Within r²SCAN, Al8MgNi4 in I4/mmm is found to have a ħω_p (intraband, unscreened) of 4.58 eV, a minimum unscreened ħω_p over polarizations of 4.13 eV, a lowest bulk plasmon energy of 17.57 eV, a LSPR quality factor −ε′/ε″ (λ = 633 nm) of 0.04, a solar absorptance αs (opaque) of 37 % and a daylight transmittance of a 10 nm film of 23 %. Au2La6Ru in P21/c was studied in r²SCAN, where its plasma energy ħω_p equals 1.69 eV, its √⟨v_F²⟩ equals 1.95 ×10⁵ m/s, its ρ0λ product equals 35.8 ×10⁻¹⁶ Ω m², its min. plasma freq. equals 1.59 eV, its Drude plasma energy (maximum over directions) equals 1.78 eV and its ρ0λ along the best axis equals 31.8 ×10⁻¹⁶ Ω m². Sb2Br9 in P-3m1 was studied in r²SCAN+rVV10, where its Im ε_inter at ħω = 0.5 eV equals 1.0, its Im ε_inter at ħω = 0.75 eV equals 2.5, its Im ε_inter at ħω = 1 eV equals 2.6, its Im ε_inter at ħω = 1.25 eV equals 2.8, its Im ε_inter at ħω = 1.5 eV equals 3.2 and its Im ε_inter at ħω = 2 eV equals 2.0. Within HSE, Mn3O10Si3 in C2/c is found to have a calculated direct band gap of 3.10 eV. Within r²SCAN, NbOScZr2 in P4/mmm is found to have a formation enthalpy of -1.19 eV per atom. Within PET-MAD-S 1.6 (machine-learned potential), Al6Ga3Hf2Zr in Fmmm (+1.6% (001) biaxial strain) is found to have a frequency of the lowest Γ-point optical mode (negative values denote imaginary frequencies) of 66.08 cm-1. Within DFT-LDA, Te (tellurium) in P41 is found to have a calculated Eg (direct) of 0.338 eV. In experiments on Te (P3221), the band gap is 0.33 eV. Within r²SCAN, Al2Fe2Ir in I4/mmm is found to have a formation enthalpy of -0.54 eV per atom. F9Na3NiZn2 in P-3m1 was studied in HSE, where its calculated direct band gap equals 5.59 eV. Within GGA-PBEsol, Pd3CuGa2 in P4/mmm is found to have a mean atomic volume of 13.8 Å³ per atom. Within r²SCAN+rVV10 with HSE06 band edges, P-3m1 CaMg2As2(0001) on Fm-3m Cs2ZrCl6(111) is found to have a valence band step from Cs2ZrCl6 to CaMg2As2 of 4.52 eV and a conduction band step from Cs2ZrCl6 to CaMg2As2 of 1.44 eV. Al2InN4Y in P3m1 (under biaxial strain of +3% in the (0001) plane, other dimensions fixed) was studied in GW (G0W0 from PBEsol), where its calculated Eg (direct) equals 2.022 eV. Within optB88-vdW, Ba3Ge4 in Cmmm (remark: doubtful: the gap is so narrow that the bands may be crossed or inverted) is found to have a calculated Eg (direct) of 0.055 eV. Within the Bethe-Salpeter equation (on r²SCAN's bands), C8H10BN in P21 is found to have a S1 exciton binding energy (BSE) of 1.138 eV, a splitting between the lowest singlet and the lowest bright exciton of 0.000 meV, an offset above S1 of the lowest singlet exciton that is not optically dark of 0.000 meV, a total oscillator strength of the lowest bright exciton of 0.55 per nm³, a first bright exciton's oscillator strength in its most strongly absorbed polarisation of 1.7 per nm³ and a singlet–triplet energy gap ΔEST of 1335.5 meV. Al3Co2 in I4/mmm was studied in r²SCAN + spin-orbit coupling, where its μ_orb of Co (spins ∥ c) equals 0.026 Bohr magnetons. Within GGA-PBEsol, SnS (tin(II) sulfide) in P63mc is found to have a D_calc of 4.238 g cm⁻³, a mean nearest-neighbour (NN) spacing of 2.745 Å, a lattice parameter a of 4.842 Å, a cell length c of 5.819 Å and a shortest interatomic distance involving Sn of 2.745 Å. As measured, SnS (orthorhombic, Pnma) has a density of 5.22 g/cm³ (298 K). Within r²SCAN+U, RbNpO3 in Pm-3m is found to have a total magnetic moment per atom of 0.00 Bohr magnetons per atom. Ba2Sb4Si in C2/m was studied in r²SCAN (remark: without spin-orbit coupling), where its calculated Eg equals 0.00 eV. GaSiSr in P-6m2 was studied in r²SCAN, where its plasma energy ħω_p equals 4.14 eV, its √⟨v_F²⟩ equals 6.96 ×10⁵ m/s, its ρ0λ product equals 20.4 ×10⁻¹⁶ Ω m², its min. plasma freq. equals 3.03 eV, its Drude plasma energy (maximum over directions) equals 4.60 eV and its ρ0λ along the best axis equals 16.8 ×10⁻¹⁶ Ω m². F22Sr5Zr3 (010) in P21212 (outermost layer F (out of 4 F), subsurface SrZrF, 3 F (out of 4 F), 5 F, F, Sr3Zr, F, 5 F, 4 F, SrZrF, SrZrF, 4 F and 5 F, from the bulk band edges) was studied in HSE, where its surface IP equals 10.20 eV. Hole carriers in Cd(CH4N2S)2(SCN)2·2H2O in P-1 was studied in HSE06 + spin-orbit coupling (remark: The holes are so heavy that they may hop rather than move in bands, which the calculation assumes), where its maximum power factor per unit relaxation time (PF/τ) at 300 K equals 5.0 ×10¹⁰ W/(m K² s), its maximum power factor per unit relaxation time (PF/τ) at 600 K equals 3.9 ×10¹⁰ W/(m K² s) and its maximum power factor per unit relaxation time (PF/τ) at 900 K equals 3.3 ×10¹⁰ W/(m K² s). Within r²SCAN, HfSeTi2 in Cmcm is found to have a ρλ product along the least favorable axis of 25.4 ×10⁻¹⁶ Ω m². a neodymium oxyselenide (0001)/tungsten diselenide (0001) stack was studied in r²SCAN+rVV10, where its ideal work of separation equals 0.360 J/m^2, its shortest nearest-neighbor distance across the interface equals 3.20 Å and its interface dipole Δ equals -0.0177 eV. Within r²SCAN, AuInScY in F-43m is found to have a reflectance (λ = 450 nm) of 44 %, a reflectance (λ = 550 nm) of 42 %, a reflectance (λ = 633 nm) of 43 % and a reflectance (λ = 650 nm) of 44 %. RuSc6Te2 in P-62m was studied in GGA-PBEsol, where its mean atomic volume equals 21.3 Å³ per atom. Within r²SCAN+rVV10, Nb2O7PbTl2 in C2/m is found to have an average net Bader charge per Tl atom of 0.76 e, an average net Bader charge per Pb atom of 1.46 e, an average net Bader charge per Nb atom of 2.85 e and an average net Bader charge per O atom of -1.24 e. Within r²SCAN, Al2GaHf in F222 is found to have a reflectance (589 nm) of 47.35 %, a refractive index n (λ = 589 nm) of 4.536, a refractive index n (λ = 193 nm) of 1.121 and an extinction coefficient k at 193 nm of 2.761. Within HSE, Ag2O3 in Fdd2 is found to have a calculated largest gap near EF of 1.979 eV and a calculated highest occupied to lowest unoccupied eigenvalue gap of 1.979 eV. Within r²SCAN, Al5Ni2Rh in P2 is found to have an average Rh-site bond length (12 nearest neighbors) of 2.654 Å. Within r²SCAN, PbGe2Si5 in R3m is found to have a formation enthalpy of 0.17 eV per atom. C20H15N3O2 in P-1 was studied in r²SCAN+rVV10, where its formation energy relative to the convex hull equals 210 meV/atom, its E_coh per atom equals 5.31 eV per atom and its D_calc equals 1.42 g cm⁻³. Within r²SCAN, AgBa3F7 in Cmcm is found to have a formation enthalpy of -3.55 eV per atom.